{"compound": "NbI₄", "space_group": "Cmc2₁, orthorhombic", "system": "I vacancy, 8b (0.24, 0.24, 0.84)", "method": "r²SCAN+rVV10 with HSE06 band edges", "(0/1+) defect level above the top of the valence band [eV]": 0.64, "(0/1+) defect level below the bottom of the conduction band [eV]": 0.38}
{"compound": "alpha-quartz GeO₂", "system": "N substituting for O neighboring an O vacancy", "method": "HSE", "remark": "N_O–v_O(+2) has rearranged away from the named sites; a lower state of N_O–v_O(+2) may be missing", "total spin moment for q = +2 [Bohr magnetons]": 1}
{"compound": "Al₈Pd₆Mg", "space_group": "R-3, rhombohedral", "method": "r²SCAN", "G-modulus [GPa]": 65.9, "Young's modulus [GPa]": 169, "Poisson ratio": 0.29, "mass density [g/cm³]": 6.03, "bulk modulus B [GPa]": 132, "universal anisotropy index (5G_V/GR + KV/KR − 6)": 0.11}
{"compound": "IrTcCaSi₂", "space_group": "I-4m2, tetragonal", "method": "r²SCAN", "V/N [Å³ per atom]": 17}
{"compound": "Ra2LuMoO6", "space_group": "Immm", "method": "r²SCAN+U", "me*[010] [m_e]": 0.63, "conduction-band effective mass along a [m_e]": 0.68, "electron effective mass along c [m_e]": 5.5}
{"compound": "ZrNiPt", "space_group": "Cmcm", "method": "r²SCAN", "G-modulus [GPa]": 67.4, "Young's modulus [GPa]": 181, "Poisson ratio": 0.35, "mass density [g/cm³]": 12.2, "bulk modulus B [GPa]": 195, "universal anisotropy index (5G_V/GR + KV/KR − 6)": 1.7}
{"compound": "Mn2HfS4", "space_group": "P4122", "method": "r²SCAN", "Hf magnetic moment [Bohr magnetons]": -0.03}
{"compound": "Tl₂Te₃", "space_group": "Cc, monoclinic", "method": "BLYP", "remark": "it relaxed far from the starting structure", "E_form [eV atom⁻¹]": -0.2, "experiment": "Tl2Te3 (C2/c): formation enthalpy -90.2 kJ/mol, or -0.187 eV per atom (at 298 K, by electromotive force measurements)"}
{"compound": "U₂CaO₂Cl₁₀", "space_group": "P-1, triclinic", "method": "r²SCAN+rVV10", "G-modulus [GPa]": 7, "Young's modulus [GPa]": 18}
{"compound": "AlRu₄Hf₅", "space_group": "P4/mmm, tetragonal", "method": "r²SCAN", "ε2 at 3 eV excluding the intraband (Drude) term": 18, "ε2 at 5 eV excluding the intraband (Drude) term": 13}
{"compound": "Sc₂Ba₃O₇", "space_group": "I4/mmm, tetragonal", "system": "neutral interstitial Li, 60-atom supercell", "method": "MS1", "remark": "doubtful: a missing or small moment may come from starting with too little spin, or none", "density of states within about 0.4 eV of the Fermi energy [states/eV per atom]": 0.897}
{"compound": "Cr₂MnNa₃O₆", "space_group": "C2/m, monoclinic", "method": "r²SCAN+U shifted to the HSE06 gap", "n(0)": 1.97, "electronic dielectric constant": 3.87, "refractive index n (λ = 589 nm)": 2.02, "zero-frequency electronic birefringence Δn(0)": 0.220, "birefringence (λ = 589 nm)": 0.255, "Abbe number Vd": 22}
{"compound": "GaCr₂V₃ (100)", "space_group": "P4/mmm, tetragonal", "system": "terminated by half a layer of V over Cr₂Ga", "method": "r²SCAN", "tensile surface stress τ averaged over in-plane directions [N/m]": 1.0}
{"compound": "FeMo₃Nb₄", "space_group": "Pmmm, orthorhombic", "method": "r²SCAN", "elastic stiffness constant C44 [GPa]": 116, "elastic stiffness constant C55 [GPa]": 55.8, "elastic stiffness constant C66 [GPa]": 61.9}
{"compound": "calcite CaCO₃", "method": "r²SCAN", "me* [m_e]": 2.10}
{"compound": "SnHg4S2Te3", "space_group": "Cm", "method": "r²SCAN-L", "V/N [Å³ per atom]": 29}
{"compound": "Li₃PO₄", "space_group": "I-42m, tetragonal", "method": "GAM", "V/N [Å³ per atom]": 10, "experiment": "Li3PO4 (Pnma): volume 9.93 Å³/atom (diffraction)"}
{"compound": "PdP₂O₆", "space_group": "C2/c, monoclinic", "system": "p-type carriers", "method": "r²SCAN with spin–orbit coupling", "remark": "The holes are so heavy that they may hop rather than move in bands, which the calculation assumes", "maximum PF/τ at 300 K [×10¹⁰ W/(m K² s)]": 11, "maximum PF/τ at 600 K [×10¹⁰ W/(m K² s)]": 7.7, "maximum PF/τ at 900 K [×10¹⁰ W/(m K² s)]": 5.7}
{"compound": "Fddd Sc2Te3(001) on R-3m Ba3Nb2O8(01-12)", "method": "r²SCAN+rVV10", "ideal work of separation [J/m²]": 0.93, "closest atomic contact across the interface [Å]": 1.96, "dipole-induced potential shift at the interface [eV]": 1.79}
{"compound": "AgGa3As2Se2", "space_group": "P-4m2", "method": "r²SCAN0", "calculated Eg^dir [eV]": 1.812}
{"compound": "CaAl2Si2-type Mg₂BaAs₂", "system": "n-type carriers", "method": "r²SCAN with spin–orbit coupling", "Seebeck coefficient α for a doping density of 1e+18/cm³ at 900 K [μV K⁻¹]": -670, "Seebeck coefficient α for a doping density of 1e+19/cm³ at 900 K [μV K⁻¹]": -474, "Seebeck coefficient α for a doping density of 1e+20/cm³ at 900 K [μV K⁻¹]": -279, "Seebeck coefficient α for a doping density of 1e+21/cm³ at 900 K [μV K⁻¹]": -108}
{"compound": "In₂CdPo₄", "space_group": "I-4, tetragonal", "method": "r²SCAN+rVV10", "splitting of the top two valence bands [eV]": 0.00}
{"compound": "glassy 89.5SiO₂-10.5La₂O₃ (mol%)", "method": "r²SCAN+rVV10", "remark": "a learned potential made the glass; this method failed its lab check; its conductivities tend to be low", "Allen-Feldman thermal conductivity at 300 K [W/(m·K)]": 0.716, "thermal diffusivity at 300 K [mm²/s]": 0.397}
{"compound": "TiCrO₄", "space_group": "I4₁md, tetragonal", "method": "r²SCAN+U", "Fermi-level density of states [per eV per atom]": 0.038}
{"compound": "NiCo₄Cr", "space_group": "P4/mmm, tetragonal", "method": "r²SCAN", "d ln M/d ln V": 0.71, "bulk modulus B [GPa]": 216}
{"compound": "C₁₄H₁₂O₃", "space_group": "P-1, triclinic", "method": "r²SCAN+rVV10", "convex hull distance ΔE_hull [meV/atom]": 187, "cohesive energy [eV atom⁻¹]": 5.19, "mass density [g/cm³]": 1.37}
{"compound": "Ti₂MgO₄", "space_group": "I4₁/a, tetragonal", "method": "r²SCAN+U", "thermal expansion coefficient along the a axis at 300 K [10⁻⁶/K]": 5.4, "thermal expansion coefficient along the b axis at 300 K [10⁻⁶/K]": 5.4, "c-axis CTE at 300 K [10⁻⁶/K]": 5.2}
{"compound": "Au₄Pd₃", "space_group": "Immm, orthorhombic", "method": "r²SCAN", "calculated energy band gap [eV]": 0.0}
{"compound": "BiAgCa", "space_group": "P-62m, hexagonal", "method": "r²SCAN+rVV10", "N(EF) with SOC [per eV per atom]": 0.01}
{"compound": "MnCdGeCl₆", "space_group": "P4₂nm, tetragonal", "method": "r²SCAN+U+rVV10", "magnetic moment per atom [μB per atom]": 0.0}
{"compound": "NiCaSiGe₂ (100)", "space_group": "I4mm, tetragonal", "system": "thickness t = 6.3 Å", "method": "LDA", "remark": "doubtful", "density of states within about 0.2 eV of the Fermi energy [states/eV per atom]": 0.513}
{"compound": "Mg3ZnO4", "space_group": "Cmmm", "system": "Mg vacancy, site 2a at 0 0 0", "method": "r²SCAN with HSE06 band edges", "number of unpaired electrons (q = -1)": 1, "number of unpaired electrons (q = -2)": 0.00}